DFT results

- Pt$_{6}$Cu$_{2}$In (space group P4$_{2}$/mnm, #136): DFT (r2SCAN) quadrupole coupling size (In) 126 MHz, highest NQR line (In) 21.0 MHz
- chalcopyrite Ga$_{0.5}$Al$_{0.5}$As (space group I$\bar{4}$2d, #122), substitutional Si impurity at the Al site (Si$_\text{Al}$), Δμ at the growth limit of lowest defect ΔH$_{f}$: r²SCAN with HSE06 band edges formation energy with Fermi level in mid gap 0.47 eV
- BaNiO3 (space group P63mc): MACE-MPA-0 (machine-learned potential) volume 13.7 Å³ per atom [experimental value: volume 13.20 Å³/atom (diffraction)]
- 4H-SiC (space group P63mc), Mg on Si's site next to interstitial F: hybrid DFT (HSE06) transition level above valence band (+1/0) 0.46 eV, transition level below conduction band (+1/0) 2.68 eV, transition level above valence band (0/-1) 1.09 eV, transition level below conduction band (0/-1) 2.05 eV, transition level above valence band (-1/-3) 2.31 eV, transition level below conduction band (-1/-3) 0.83 eV
- KAm(NH$_{2}$)$_{4}$ (space group C2/c, #15): DFT (r2SCAN) electrons per atom (filled shells, K 3p) 6.0, band centre from the valence band top (filled shells, K 3p) -14.31 eV, electrons per atom (filled shells, Am 6d) 1.2, band centre from the valence band top (filled shells, Am 6d) -4.07 eV, electrons per atom (filled shells, Am 5f) 6.3, band centre from the valence band top (filled shells, Am 5f) -0.79 eV
- MgLa$_{2}$Y (space group P4mm, #99): SOGGA lowest optical phonon at the zone centre (negative if imaginary) 68.02 cm⁻¹
- CsFeMoF$_{6}$ (space group Imma, #74): r²SCAN+U net moment 0.33 μB per atom
- SrSn$_{6}$Bi$_{2}$ (space group C2/m, #12): r²SCAN+rVV10 mean Bader charge (Sr) 1.37 e, mean Bader charge (Sn) -0.14 e, mean Bader charge (Bi) -0.28 e
- LiTl$_{2}$PaTe$_{4}$ (space group P2/m, #10): hybrid DFT (HSE06) calculated least direct gap 1.34 eV, calculated band gap with spin-orbit coupling 0.76 eV, calculated least direct gap with spin-orbit coupling 1.26 eV
- Hf2ON2 (space group P1), O vacancy, site 1a at 0.56 0.03 0.78: DD-RSH-CAM (remark: further charges may be stable) transition level above valence band (+2/+1) 1.94 eV, transition level below conduction band (+2/+1) 1.60 eV, transition level above valence band (+1/0) 2.39 eV, transition level below conduction band (+1/0) 1.15 eV
- TaFeNi$_{2}$ (space group I4/mmm, #139): DFT (r2SCAN) density of states within about 0.2 eV of the Fermi level 0.582 states/eV per atom, mean Fermi velocity 3.581 10⁵ m/s, spin polarisation near the Fermi level -47.43 %, largest spin moment on one atom 2.413 μB, energy relative to the Amm2 structure -34.08 meV/atom
- TiTaPt$_{2}$ (space group P4/mmm, #123): DFT (r2SCAN) mean field temperature 363 K, Curie Weiss temperature 362 K
- hexagonal C(0001) on orthorhombic Ca$_{2}$GeO$_{4}$(100): r²SCAN+rVV10 (remark: this method failed a lab check: work of separation) work of separation 0.356 J/m²
- PbGe$_{3}$Te$_{4}$ (space group R3m, #160), pressure: 3 GPa: PBEsol0 calculated smallest direct gap 1.503 eV, median energy of the optical transitions 2.991 eV
- beta-divanadium nitride (space group P$\bar{3}$1m, #162): DFT (r2SCAN) calculated band gap 0.00 eV
- glassy HfSiNO (atomic ratio Hf:Si:N:O = 18.2:18.2:18.2:45.5), substitutional Pt impurity at the Si site (Pt$_\text{Si}$): hybrid DFT (HSE06) (remark: this method failed its lab check in oxides; a learned potential made the glass) standard deviation over sites of the transition level above valence band (+1/0) 0.73 eV, standard deviation over sites of the transition level above valence band (0/-1) 0.84 eV, standard deviation over sites of the transition level above valence band (-1/-2) 0.40 eV, standard deviation over sites of the transition level above valence band (-2/-3) 0.65 eV, standard deviation over sites of the transition level above valence band (0/-2) 0.49 eV, standard deviation over sites of the transition level above valence band (-1/-3) 0.23 eV